With r²SCAN+rVV10, we obtain for Zr3O(0001) [R-3c] covered by MoO2(101) [P42/mnm] a work of separation of 4.31 J/m² and a shortest distance across of 2.07 Å. Calculations on MnNi2Zn (Fm-3m) with r2SCAN meta-GGA yield an energy of formation of -0.28 eV/atom. Calculations on SrSn(PO4)2(311) (C2/c) (terminated by half a layer of O, with half a layer of O and O beneath) with r2SCAN meta-GGA yield a filled surface states above valence top of 0.68 eV, an empty surface states below conduction bottom of 0.36 eV and a tensile surface stress averaged over directions of 1.4 N/m. Calculations on Mg3ZnO4 (Cmmm) (at 4 GPa) with r2SCAN meta-GGA yield a calculated band gap of 4.38 eV. With revPBE+D3, we obtain for sillenite Bi12TiO20 an isotropic shear modulus of 34.0 GPa, an isotropic Young's modulus of 85.7 GPa, an isotropic Poisson's ratio of 0.262, an elastic constant C11 of 126 GPa, an elastic constant C12 of 26.9 GPa and an elastic constant C13 of 26.9 GPa. Experimentally, Bi12TiO20 (I23) has a C11 of 125 GPa (295 K) and a C12 of 26 GPa (295 K, piezoelectric resonance). Calculations on VCrB4 (P6/mmm) with r2SCAN meta-GGA yield a plasma frequency of 3.51 eV, a rms Fermi velocity of 3.39 ×10⁵ m/s, a resistivity times mean free path of 15.0 ×10⁻¹⁶ Ω m², a lowest plasma frequency of 3.15 eV, a highest plasma frequency of 3.68 eV and a resistivity times mean free path along best axis of 13.8 ×10⁻¹⁶ Ω m². Calculations on cubic BAs (F-43m) (-1% uniaxial strain along [001]) with PET-OMAD-S+D3(BJ) (machine-learned potential) yield a volume of 13.2 Å³/atom. Experiment gives unstrained BAs (F-43m) a volume of 13.63 Å³/atom (diffraction). With r2SCAN meta-GGA, we obtain for CaMgIr2Ga2 (P-3m1) a mean Bader charge (Ca) of 1.44 e, a mean Bader charge (Mg) of 1.61 e, a mean Bader charge (Ir) of -1.69 e and a mean Bader charge (Ga) of 0.17 e. With r²SCAN+rVV10 shifted to the HSE06 gap, we obtain for Cs3GaAs2 (P21/c) a calculated onset above band gap of 0.16 eV, an onset of direct absorption at 10 per μm of 2.38 eV, a direct absorption at 589 nm of 3.8 per μm and an efficiency of an ideal solar cell 0.5 μm thick by direct absorption of 25.3 %. With r2SCAN meta-GGA, we obtain for YHfAs2 (R-3m) an elastic constant (C11) of 191 GPa, an elastic constant (C12) of 52.4 GPa, an elastic constant (C13) of 74.3 GPa, an elastic constant (C33) of 171 GPa, an elastic constant (C44) of 89.8 GPa and an elastic constant (C14) of 30.3 GPa. With r²SCAN+rVV10, we obtain for AlInN2(110) [Pmc21] [wurtzite (10-10)] covered by Ag2BaGeS4(100) [I-42m] a work of separation of 0.974 J/m², a shortest distance across of 1.92 Å and an interface dipole of 0.730 eV. With r2SCAN meta-GGA, we obtain for Fe5Ge2 (C2/m) a net moment of 1.87 μB/atom. With r²SCAN with HSE06 band edges, we obtain for a Ga dopant on an Al site in α-Al2O3 (R-3c) (in the growth that favours it most) a formation energy with Fermi level in mid gap of 0.28 eV. With DFT (PBEsol), we obtain for stannite Cu2HgSiTe4 (I-42m) a lowest optical phonon at the zone centre (negative if imaginary) of 35.84 cm⁻¹ and a lattice thermal conductivity along the c axis at 300 K of 2.836 W/(m K). Calculations on Na2TlPuO6 (P21/c) with r²SCAN shifted to the HSE06 gap yield a calculated onset above band gap of 0.33 eV, an onset of direct absorption at 10 per μm of 3.30 eV, a direct absorption at 589 nm of 0.00 per μm and an efficiency of an ideal solar cell 0.5 μm thick by direct absorption of 4.8 %. Calculations on CaNp2Cl8 (C2/m) with r²SCAN+rVV10 yield an energy above hull of 51 meV/atom, a cohesive energy of 4.61 eV/atom, a density of 4.57 g/cm³ and a formation energy with spin-orbit coupling of -2.512 eV/atom.